Task: estimate the r2SCAN+rVV10 result for WIrTe4 [Cm].
Answer: magnetic moment per atom 0.0 μB/atom

Q: What does r²SCAN give for Cd4OF6 [P42/nmc]?
A: The formation enthalpy is -2.3 eV atom⁻¹.

Task: estimate the r2SCAN+rVV10 result for CsBiHgCl6 [P312].
Answer: Bader volume averaged over Cs sites 39.8 Å^3, Bader volume averaged over Bi sites 20.5 Å^3, Bader volume averaged over Hg sites 19.9 Å^3 and Bader volume averaged over Cl sites 34.3 Å^3

Q: What does r2SCAN+rVV10 give for K2P3 [Fddd]?
A: The Bader volume averaged over K sites is 22.2 Å^3 and the Bader volume averaged over P sites is 31.9 Å^3.

Q: What does r2SCAN+D3(BJ) give for Bi5SbSe3Te6 [Cm]?
A: The average layer-to-layer distance is 10.35 Å.

Q: What does PBEsol give for AlLu3O6 [R3] (P = 9 GPa) (remark: doubtful)?
A: The m_h* (harmonic average over directions) is 1.350 m_0.

Q: What does HSE06 give for Cd3HgTeSe3 [R3m]?
A: The computed E_g^dir is 0.97 eV and the computed SOC-corrected band gap is 0.79 eV.

Q: What does r2SCAN+rVV10 give for amorphous Ge67Zr22Ta11 oxide (remark: a learned potential made the glass)?
A: The ρ is 4.532 g/cm^3, the Young's modulus is 64.682 GPa, the average cation coordination is 4.640, the mean nearest-neighbour bond distance is 1.869 Å and the formation energy is -2.281 eV atom⁻¹.

Task: estimate the r²SCAN result for stannite SnHgCu2S4.
Answer: Re(ε) at 633 nm 6.6 and dielectric loss factor ε″ at 633 nm wavelength 5.5

Q: What does HSE06 give for Tb5Br8 [C2/m] (remark: 4f moments left out)?
A: The highest Tb on-site moment magnitude within atom-centered spheres is 0.38 μ_B.

Q: What does HSE06+D3(BJ) give for SiSTe [R-3m] (+0.75% biaxial strain parallel to (0001)) (remark: without LO-TO splitting)?
A: The highest optical phonon frequency at Γ is 444 1/cm.

Task: estimate the r²SCAN result for glassy Mo34W16Ti10B40 (at.%) (remark: a learned potential made the glass; this method failed its lab check).
Answer: thermal conductivity k at room temperature 4.78 W m-1 K-1, thermal conductivity (electronic, 300 K) 4.23 W m-1 K-1 and lattice thermal conductivity at room temperature 0.56 W m-1 K-1

Task: estimate the r²SCAN result for Ca2YAu3 [Cmmm] (remark: metallic, and in good metals electrons carry most of the heat).
Answer: B/G 2.49, longitudinal sound velocity 3.34 km s⁻¹, v_t 1.71 km s⁻¹, average acoustic velocity 1.91 km s⁻¹, characteristic Debye temperature Θ 200 K and minimum lattice thermal conductivity 0.46 W m-1 K-1

Task: estimate the r2SCAN+U+rVV10 result for Fe8O15H6 [Pm].
Answer: computed E_g^dir 1.81 eV

Task: estimate the r2SCAN with HSE06 band edges result for a Sc dopant on a Mg site in Mg3Cs4H10 [Cmce] (Wyckoff position 8f (0, 0.12, 0.84)) (remark: further charges may be stable).
Answer: donor level (1+/0) above E_v 2.93 eV, donor level (1+/0) below E_c 1.34 eV, acceptor level (0/1-) above E_v 4.20 eV and acceptor level (0/1-) below E_c 0.07 eV

Q: What does r2SCAN+D3(BJ)-ATM give for Na2SiS3 [Cmc2_1]?
A: The V/N is 23 Å³/atom.

Measurements on H4B2O4 (phase not stated) find a formation enthalpy of -1410 kJ/mol (single crystal, 298.15 K, solution reaction calorimetry).
Q: What does revPBE give for H4B2O4 [P21/c] (remark: it relaxed far from the starting structure)?
A: The formation enthalpy is -1.3 eV atom⁻¹.

Task: estimate the r2SCAN+rVV10 result for Cs2AsTe3 [P2_1/c].
Answer: density of states effective mass for electrons 1.7 m_0, effective density of states for electrons at room temperature 5.5e+19 cm^-3, energy distance from the lowest conduction band to the next 0.14 eV, hole effective mass m_h* 1.5 m_0, valence-band density-of-states effective mass 1.6 m_0 and effective density of states for holes at room temperature 5.1e+19 cm^-3

Task: estimate the r²SCAN result for V5Ge3B [P6_3/mcm] (remark: without LO-TO splitting).
Answer: highest optical phonon frequency at Γ 622 1/cm

Q: What does r²SCAN give for chalcopyrite silver indium disulfide [I-42d] (uniaxial [100] strain of +2%, laterally clamped)?
A: The lowest q = 0 optical phonon frequency ν_opt (minus sign if imaginary) is 33.79 1/cm.

Task: estimate the LDA result for PtRhMnSc [F-43m].
Answer: formation enthalpy -0.6 eV atom⁻¹

Q: What does HSE06 give for KPbCoBr5 [C2/c]?
A: The computed band gap is 3.4 eV.

Task: estimate the r²SCAN result for NiMgCaH4 [P2_13] (remark: signs depend on the cell's orientation).
Answer: nonlinear optical coefficient d14 20.4 pm/V

Task: estimate the r2SCAN, against HSE06's band edges result for a Be dopant on an Al site in Al2YN3 [Cmc2_1].
Answer: ionization energy of the deepest defect level, measured from the nearer band edge 0.82 eV and E_A − E_V 0.82 eV

Experiment gives Al2CaSi2 (P-3m1) a volume of 21.11 Å³/atom (diffraction).
Task: estimate the r²SCAN result for Al2CaSi2 [P-3m1].
Answer: V/N 21 Å³/atom

Task: estimate the r2SCAN+rVV10 with HSE06 band edges result for F-43m AlP(100) covered by C2/c Y2MoO6(100).
Answer: E_v(Y2MoO6) - E_v(AlP) -1.58 eV and E_c(Y2MoO6) - E_c(AlP) -0.51 eV

Task: estimate the r2SCAN+rVV10 result for RhAg2KCl6 [R-3].
Answer: density of states effective mass for electrons 15 m_0, effective density of states for electrons at room temperature 1.5e+21 cm^-3, energy distance from the lowest conduction band to the next 0.00 eV, hole effective mass m_h* 4.2 m_0, valence-band density-of-states effective mass 12 m_0 and effective density of states for holes at room temperature 1.1e+21 cm^-3

Task: estimate the r²SCAN result for Y7CaN8 [Fm-3m] (spin-orbit: if heavy).
Answer: Allen-Dynes logarithmic average frequency ω_ln (r2SCAN, any SOC correction included) 33.4 meV and product λ⟨ω²⟩ of EPC constant and mean square phonon frequency in r2SCAN, with any SOC correction 295 meV²

Task: estimate the r²SCAN result for ZnMnS2 [P3m1] (at 300 K).
Answer: cubic-to-harmonic force ratio in percent at classical thermal displacements 22, four-phonon percentage of the total scattering rate of heat-carrying phonons 24 and percentage contribution of tunneling to thermal conductivity 0.00

Experiment gives Sr2PbO4 (Pbam) an optical gap of 1.75 eV (roughly, at room temperature, by diffuse reflectance, on a powder).
Task: estimate the HSE06 result for strontium orthoplumbate [Pbam].
Answer: computed E_g^dir 2.83 eV

Q: What does r2SCAN+rVV10 give for CrBi10GdGe12Te36 [C2]?
A: The computed band gap is 0.6 eV.

Q: What does r²SCAN give for NaAl(CO3)2 [R-3]?
A: The magnetic moment per atom is 0.0 μB/atom.